interstitial Cl at the Ti3SiC2(0001)/4H-SiC(0001) interface, 3.05×10¹⁴/cm² by r²SCAN (remark: a lone dopant may differ; an idealized interface; this method failed its lab check on Si and Ge) -> segregation energy from bulk 4H-SiC -5.81 eV, energy to transfer the dopant from the Ti3SiC2 interior to the interface 1.22 eV, impurity energy difference between bulk Ti3SiC2 and bulk 4H-SiC, E(Ti3SiC2) − E(4H-SiC) -7.03 eV, ΔSBH for electrons (doped − undoped) -0.30 eV
P4N3Cl11 (R3) by r²SCAN+rVV10 shifted to the HSE06 gap -> n∞ 1.77, high-frequency dielectric constant 3.13, optical constant n at 589 nm 1.81, Δn(λ → ∞) 0.022, double refraction for 589 nm light 0.023, Abbe number Vd 24
NaBO2 (R-3c) by r²SCAN -> volume 10.7 Å³/atom [measured: volume = 11.08 Å³/atom (diffraction)]
ThTiO4 (I4_1/a) by DD-r²SCANH with spin-orbit coupling -> theoretical bandgap energy 6.10 eV
IrCu3Al6 (P3m1) by r²SCAN -> modulus of elasticity in shear 84.8 GPa, elastic modulus (E) 209 GPa, Poisson ratio 0.23, density 6.06 g cm⁻³, inverse volume compressibility 130 GPa, universal anisotropy 0.24
BaBiS3 (Pm-3m) by MACE-MPA-0 (machine-learned potential) -> lowest zone-center optical phonon frequency (negative if imaginary) -68.14 cm⁻¹
LiSr2AsO (P4/mmm) by r²SCAN+rVV10 -> volume 21.0 Å³/atom
ZnH(OH) (P3m1) by r²SCAN+rVV10 -> theoretical smallest direct band-gap energy Eg,dir 4.14 eV
Hf2ZrGe2 (P4/mbm) by the Boltzmann equation for a metal (on r²SCAN's electron-phonon coupling, with PBEsol's spin-orbit correction) -> electron mean free path λ at room temperature (r2SCAN, with any SOC correction) 4.0 nm, phonon contribution to the electrical resistivity at room temperature 42.06 micro-ohm cm, 300 K resistivity of 8-nm-wide square nanowires from r2SCAN, corrected for spin-orbit interaction where applicable 46.9 micro-ohm cm, r2SCAN Drude scattering time τ of electrons at room temperature, including any SOC correction 9.8 fs, resistivity anisotropy ρ_max/ρ_min (r2SCAN, with any spin-orbit correction) 1.29, phonon-limited resistivity at room temperature along the most conductive direction (r2SCAN, with any spin-orbit correction) 35.72 micro-ohm cm
Sc6WO12 (R-3), Sc vacancy, in the growth that favours it most by r²SCAN with HSE06 band edges -> formation energy (charge +3, Fermi level at VBM) 1.61 eV, formation energy (charge +2, Fermi level at VBM) 2.55 eV, formation energy (charge +1, Fermi level at VBM) 3.70 eV, formation energy (charge 0, Fermi level at VBM) 5.16 eV, formation energy (charge -3, Fermi level at VBM) 10.03 eV
Si (001)–Hf3Si2 interface, with B segregation by r²SCAN -> areal energy density of the interface 1.04 J/m^2
NiMnTi2N4 (Pmmn) by r²SCAN -> largest atomic magnetic moment 3.33 μ_B, spontaneous magnetization 0.00 T, spin polarization ratio at the Fermi energy (absolute value) 0.00 %, lowest energy among non-FM spin configurations, referenced to FM -154 meV per magnetic atom
strontium metavanadate (SrV2O6) (Pnma) by r²SCAN + spin-orbit coupling -> magnitude of the valence-band spin splitting 0.00 meV, VB spin-splitting coefficient α 0.00 eV Å, conduction band spin-splitting energy 0.00 meV, linear spin-splitting coefficient of the conduction band 0.00 eV Å
Y6MnS8 (Fm-3m) by r²SCAN -> PDOS(EF) of yttrium 4d orbitals per eV per atom of Y 0.48, PDOS(EF) of manganese 3d orbitals per eV per atom of Mn 0.12, PDOS(EF) of sulfur 3p orbitals per eV per atom of S 0.046
ScNi2Zn (P4/mmm) by RPA@r²SCAN -> enthalpy of formation -0.37 eV/atom
C4H4AgN3O2 (Pca2_1) by r²SCAN+rVV10 -> EFG Vzz (Ag) -13.3 ×10²¹ V/m², silver electric field gradient (EFG) asymmetry parameter 0.73
ZnAl2GeN4 (I-42m), n-type conduction by HSE06 + spin-orbit coupling -> Seebeck coefficient S at T = 600 K and doping concentration 1e+18 cm⁻³ -425 μV K⁻¹, Seebeck coefficient S at T = 600 K and doping concentration 1e+19 cm⁻³ -233 μV K⁻¹, Seebeck coefficient S at T = 600 K and doping concentration 1e+20 cm⁻³ -83 μV K⁻¹
Ba5Ca (C2/m) by r²SCAN -> 5p orbital population per Ba atom (occupied states) 6.0, band center ε_5p − EF of occupied Ba states -14.77 eV
tantala (Ta2O5) (Pmma), holes in the valence band by HSE06 + spin-orbit coupling -> peak relaxation-time-normalized power factor at room temperature 6.3 ×10¹⁰ W/(m K² s), peak relaxation-time-normalized power factor at 600 K 18 ×10¹⁰ W/(m K² s), peak relaxation-time-normalized power factor at 900 K 33 ×10¹⁰ W/(m K² s)
boron replacing silicon at the interface between ZrSi2(010) and Si(001), 1.69×10¹⁴/cm² by r²SCAN (remark: a lone dopant may differ; an idealized interface; this method failed its lab check) -> n-type Schottky barrier height 0.56 eV, Schottky barrier height for holes 0.22 eV
SrTl (Pm-3m) by r²SCAN -> modulus of elasticity in shear 19.1 GPa, elastic modulus (E) 47.3 GPa, Poisson ratio 0.24, density 7.22 g cm⁻³, inverse volume compressibility 30.2 GPa, universal anisotropy 0.88
monoclinic zinc diphosphide by LAK -> volume 20.4 Å³/atom [measured: ZnP2 (P43212): volume = 19.82 Å³/atom (diffraction)]
Ba8CeSnIr4O24 (R-3m) by r²SCAN -> energy gain ΔE of the spin-spiral (SS) state vs. the lowest collinear state 1.0 meV per magnetic atom, twist rate of the spin spiral 241 ° per nm, real-space periodicity of the spiral magnetic order 15 Å, angular deviation δθ from collinearity for the nearest twisted spin pair in the magnetic spiral 70 degrees
Cd2Al7GeAs8S2 (Cm), pair in the far arrangement by LDA (remark: doubtful) -> net magnetic moment of the simulation cell (spin only) 0.159 μ_B, max. atomic spin moment ms 0.040 μ_B